DFT results

[GGA-PBEsol] HfGe3Si2N8 (space group Pm): computed smallest direct gap = 2.389 eV
[GGA-PBEsol] hexagonal close-packed Os, at 3 GPa: density of states within about 0.2 eV of the Fermi level = 0.582 states/eV per atom, mean Fermi velocity = 8.076 10⁵ m/s, shear modulus (Hill average) = 289.8 GPa, Young's modulus (Hill average) = 715.6 GPa, elastic constant C11 = 820.3 GPa, elastic constant C12 = 254.6 GPa [experiment: Os (P63/mmc) at ambient pressure: shear modulus = 275.2 GPa (single crystal, Hill average of measured single-crystal constants), Young's modulus = 675.2 GPa (single crystal, Hill average of measured single-crystal constants), C11 = 749.5 GPa (single crystal, 300 K), C12 = 229.9 GPa (single crystal, 300 K)]
[GGA-PBE] ZnSmCsTe3 (space group Cmcm): energy of formation = -1.12 eV per atom
[r²SCAN] AlYN2 (space group P3m1): mean electron mass = 0.27 electron masses